- Be3CdS4 (R3m), pressure: 0.5 GPa: HSE06 mean atomic volume 16.6 Å^3/atom
- Pd3Zr2Sc (P4/mmm): r²SCAN mean atomic volume 18.3 Å^3/atom
- InNaTe2 (I-42d): r2SCAN+rVV10 mean atomic volume 37.2 Å^3/atom; vs observed: InNaTe2 (I4/mcm): volume = 31.53 Å³/atom (diffraction)
- Cs2SeCl2Br4 (I4/mmm): r2SCAN+D4 mean atomic volume 33.4 Å^3/atom
- Al2Ru3Mn (Cmmm): r²SCAN mean atomic volume 13.3 Å^3/atom
- SnAg2S2Te (Cmc2_1), uniaxial [100] strain of +1%: PBEsol mean atomic volume 26.3 Å^3/atom
- niningerite (MgS): r2SCAN+rVV10 mean atomic volume 17.4 Å^3/atom; vs observed: volume = 17.61 Å³/atom (diffraction)
- Al4In3P4As3 (R3m): r²SCAN mean atomic volume 23.7 Å^3/atom
- Ir2LaSi2N (I4/mmm): r²SCAN mean atomic volume 16.0 Å^3/atom
- SnAlZr6 (P4/mmm): r²SCAN mean atomic volume 21.6 Å^3/atom
- HgSe2 (P3_121): r²SCAN mean atomic volume 28.0 Å^3/atom
- Ir4MgLa2Si3 (P-4m2): r²SCAN mean atomic volume 18.1 Å^3/atom
- Cr2SnSe5 (Cmc21): r2SCAN+U+rVV10 mean atomic volume 22.8 Å^3/atom
- Ti6Mg6BaLi2O20 (R-3): r2SCAN+U mean atomic volume 10.8 Å^3/atom
- Sr0.625Ca0.375V3O7 (Pnma), random substitutional alloy: r2SCAN+U mean atomic volume 13.4 Å^3/atom
- Mn4VNb (F-43m): PBEsol mean atomic volume 12.1 Å^3/atom